DFT results

At the DFT-r2SCAN level, the manganese iron silicide Mn3Fe3Si2 (R3m) shows a cell volume per atom of 11.9 Å^3/atom. According to r²SCAN+U, Sr2La2CuMnO8 (C2/m) has a cell volume per atom of 13.2 Å^3/atom. At the DFT-PBEsol level, the Mg-Co-Sn compound Mg2CoSn (P63/mmc) (-2% uniaxial strain along [11-20]) shows a cell volume per atom of 17.7 Å^3/atom. At the DFT-r2SCAN level, Eu2SiS4 (P21) shows a cell volume per atom of 23.8 Å^3/atom. In experiments on Eu2SiS4 (P21/m), the volume is 23.94 Å³/atom (diffraction). At the Vashishta (force field) level, SiC (P3m1) shows a cell volume per atom of 10.3 Å^3/atom. When SiC (R3m) is measured, the volume is 10.33 Å³/atom (diffraction). According to DFT-HSE06, the protactinium vanadium oxide PaV3O6 (R3) has a cell volume per atom of 11.7 Å^3/atom. At the r²SCAN+rVV10 level, HgZn2O3 (C2/c) shows a cell volume per atom of 13.7 Å^3/atom. At the r²SCAN+rVV10 level, La7SbS5 (Cmcm) shows a cell volume per atom of 27.5 Å^3/atom.